First-principles data

Crystal	Symmetry	Case	Theory	Remark	Result	expt.
NiCo2RhO6	#146	-	r2SCAN+U	-	total magnetic moment per atom 0.30 μ_B/atom	-
NbRh5Si	#123	neutral antisite rhodium on the silicon sublattice (Rh_Si), calculated in a cell of 28 atoms	r2SCAN+SOC	-	average DOS within approximately ±0.4 eV of the Fermi level 0.855 states/eV per atom	-
Y3Mg2Sn	#164	-	r2SCAN	-	formation enthalpy -0.38 eV per atom	-
NaSmTe2	R-3m	-	r2SCAN with spin–orbit coupling	The undoped crystal's own electrons and holes change the coefficient by 10 μV/K or more up to 10¹⁸ per cm³ at 900 K, and the second set's often at heavier doping and lower temperature too. Those values hang on the gap, and on giving electrons and holes the same relaxation time. r2SCAN usually makes a gap too narrow. In the DFT code and without spin-orbit coupling, HSE06 gives these bands a gap of 1.72 eV	σ/τ (undoped, 600 K) 0.00015 ×10¹⁸ per Ω m s; σ/τ (undoped, 900 K) 0.010 ×10¹⁸ per Ω m s	-
Co3AsP	Amm2	-	r2SCAN+rVV10	-	formation enthalpy -0.32 eV per atom	-
CuNbO3	P21/c	+1.6% biaxial strain in the (100) plane	MS2	-	theoretical E_g (direct) 0.721 eV	unstrained CuNbO3 (C2/m): smallest direct gap 2.09 eV (powder, diffuse reflectance)
CaLaPt8B2	#191	-	r2SCAN	-	electric field gradient V_zz at Ca 2.20 ×10²¹ V/m²; EFG asymmetry parameter η at the Ca site 0.00; magnitude of e²qQ/h at the Ca site 2.17 MHz; maximum calcium nuclear quadrupole resonance (NQR) frequency 0.465 MHz; electric field gradient V_zz at La 16.1 ×10²¹ V/m²; EFG asymmetry parameter η at the La site 0.00	-
KAuZrS3	#11	-	r2SCAN	-	energy above the ground-state hull 21 meV/atom; crystal binding energy relative to isolated atoms 4.47 eV per atom; density 4.91 g cm⁻³; ΔE_f with SOC -1.339 eV per atom	-